Computed values

Li$_{2}$Ge$_{3}$ON$_{4}$ (#29) by r2SCAN+rVV10 → calculated E$_{P}$ at the smallest direct gap 2.56 eV
NaLi$_{2}$BeAlS$_{4}$ (#5) by r2SCANh → formation energy -1.39 eV/atom
K$_{2}$PtBr$_{6}$ (#87) by r2SCAN+rVV10 → total magnetic moment per atom 0.00 μB/atom
rocksalt BaSe, at 4 GPa by MS2 → calculated lowest direct bandgap 2.296 eV; vs expt.: BaSe (NaCl type, Fm-3m) at ambient pressure: smallest direct gap 3.66 eV (single crystal, 2 K, direct gap at X point)
KFeO$_{3}$ (#214) by r2SCAN+U → density 3.88 g cm⁻³, ΔE vs. competing phases 199 meV atom⁻¹
SbTeCl$_{9}$ (#173) by r2SCAN+D4 → total magnetic moment per atom 0.00 μB/atom
ScAu$_{2}$ (#139), element: Au by PBEsol, harmonic → lowest Γ-point optical phonon frequency (PBEsol, negative if imaginary) 98 cm^-1, highest Γ-point phonon frequency without LO-TO splitting (PBEsol) 217 cm^-1, lowest cell-doubling zone-boundary phonon frequency from PBEsol (imaginary frequencies given as negative) 34 cm^-1, PBEsol frequency of the most unstable phonon mode (negative, or 0 if no mode is unstable) 0 cm^-1, maximum lattice vibrational frequency at the PBEsol level 267 cm^-1, PBEsol mean phonon frequency ⟨ω⟩ 132 cm^-1
Li2Ti6O13 (C2/m) by HSE06 hybrid DFT → static dielectric constant ε$_{0}$ 29.1
Li$_{2}$SbBr$_{4}$ (#139) by r2SCAN+rVV10 → calculated band gap E$_{g}$ 0.00 eV
Y$_{2}$MgCoO$_{6}$ (#14) by r2SCAN+U → mean atomic volume 10.7 Å³/atom
Cd2SiO4 (I-42m), carriers: electrons by PBEsol, with HSE06's band energies → electron mobility along the highest-mobility axis (full matrix elements) 66 cm²/(V s), electron mobility perpendicular to the c axis in a tetragonal, trigonal or hexagonal crystal 66 cm²/(V s), μ$_{e}$ ∥ c in a uniaxial crystal 65 cm²/(V s), product of the electron mobility and the 3/2 power of the relative DOS effective mass 15 cm²/(V s), electron momentum scattering time 14 fs, percentage of n-type resistivity due to acoustic-phonon scattering, rounded to the nearest 5% 10 %
InS, free-standing 2D crystal by HSE06@PBE → calculated band gap E$_{g}$ 2.75 eV
ordered PdSi$_{0.75}$Ge$_{0.25}$ (#146) by revPBE (remark: doubtful: it includes the strain energy of another functional's geometry) → formation energy -0.34 eV/atom
ZrBe$_{2}$ (#74) by r2SCAN meta-GGA → total magnetic moment per atom 0.00 μB/atom
D022 TiAl$_{3}$ (#139) by r2SCAN meta-GGA → formation energy -0.44 eV/atom; vs expt.: formation enthalpy -34 kcal/mol, or -0.369 eV/atom
ordered In$_{0.2}$Al$_{0.8}$N (#166), -0.75% biaxial strain in the (0001) plane by DFT (PBEsol) → static dielectric constant ε$_{0}$ 21.4
Ca$_{2}$MnCuSi$_{2}$ (#49) by r2SCAN meta-GGA → maximum local magnetic moment 3.54 μ_B, magnetization 0.00 T, abs((N_↑ − N_↓)/(N_↑ + N_↓)) at E$_{F}$ 0.0 %, energy advantage of parallel spin alignment over the best alternative arrangement -11 meV per magnetic atom
AgCuAl$_{3}$ (#156) by SevenNet-0 (machine-learned potential) → formation energy -0.09 eV/atom
KAgTe (#129) by r2SCAN+rVV10, at 300 K with vibrations → r2SCAN volume at 300 K including vibrational effects 30.58 Å³/atom
D022 VAl$_{3}$ (#139) by DFT (PBE) (remark: doubtful) → electronic density of states near the Fermi level (within about 0.2 eV) 0.203 states/eV per atom
post-perovskite CaPtO$_{3}$ by DFT (PBE) → mean atomic volume 11.8 Å³/atom; vs expt.: volume 11.40 Å³/atom (diffraction)
YTiGe (#129) by r2SCAN+rVV10 → mean atomic volume 20.9 Å³/atom; vs expt.: volume 20.85 Å³/atom (diffraction)
VReF6 (R-3) by r2SCAN+U → calculated smallest direct gap 1.47 eV
wurtzite GaN (#186) by DFT (PBE) → mean atomic volume 11.8 Å³/atom; vs expt.: volume 11.52 Å³/atom (diffraction)
Rb2PtCl4F2 (I4/mmm) by r2SCAN+rVV10 → total magnetic moment per atom 0.00 μB/atom
Li$_{4}$Ni$_{3}$GaGe$_{2}$ (#160) by r2SCAN meta-GGA → density 5.80 g cm⁻³, ΔE vs. competing phases 44 meV atom⁻¹, atomization energy per atom 3.43 eV/atom, density of states at the Fermi level 0.41 per eV per atom
Co$_{2}$ClF$_{3}$ (#166) by r2SCAN+U → mean atomic volume 15.5 Å³/atom
LiAg$_{2}$TaS$_{4}$ (#121) by r2SCAN+rVV10 → density 5.17 g cm⁻³, ΔE vs. competing phases 57 meV atom⁻¹, atomization energy per atom 4.35 eV/atom
TlMo$_{6}$Se$_{6}$S$_{2}$ (#148) by r2SCAN meta-GGA → density 6.71 g cm⁻³, atomization energy per atom 4.46 eV/atom, density of states at the Fermi level 0.535 per eV per atom
Sc$_{2}$Au(001) (#62) by DFT-LDA → γ$_{surf}$ 1.61 J m⁻²
ordered CsBr$_{0.5}$Cl$_{2.5}$ (#11) by HSE06 hybrid DFT → total magnetic moment per atom 0.00 μB/atom
FeCoPt (#107) by r2SCAN meta-GGA → calculated band gap E$_{g}$ 0.00 eV